Simulation summary

| formula | space group | system | functional | volume per atom [Å³/atom] | experiment |
|---|---|---|---|---|---|
| Fe2 Mo2 O9 | Immm, orthorhombic | - | r²SCAN+U | 22.7 | - |
| Co1 P1 S1 | Pmn21, orthorhombic | - | DFT (r2SCAN) | 13.4 | - |
| L12 LuPt3 | Pm-3m, cubic | - | DFT (r2SCAN) | 16.6 | volume 16.33 Å³/atom (diffraction) |
| A15 Nb3Ge | - | - | LAK | 18.1 | volume 17.25 Å³/atom (diffraction) |
| hexagonal YSi2 | - | - | DFT-PBE | 19.2 | volume 17.53 Å³/atom (diffraction) |
| La2 N2 O1 Ru1 | Imm2, orthorhombic | - | DFT-PBE | 15.3 | - |
| Te1 Zn1 | - | P = 3 GPa | bond-order (force field) | 26.2 | Te1 Zn1 (F-43m) at ambient pressure: volume 28.22 Å³/atom (diffraction) |
| B6 Y1 | Pm-3m, cubic | - | DFT-PBEsol | 9.7 | - |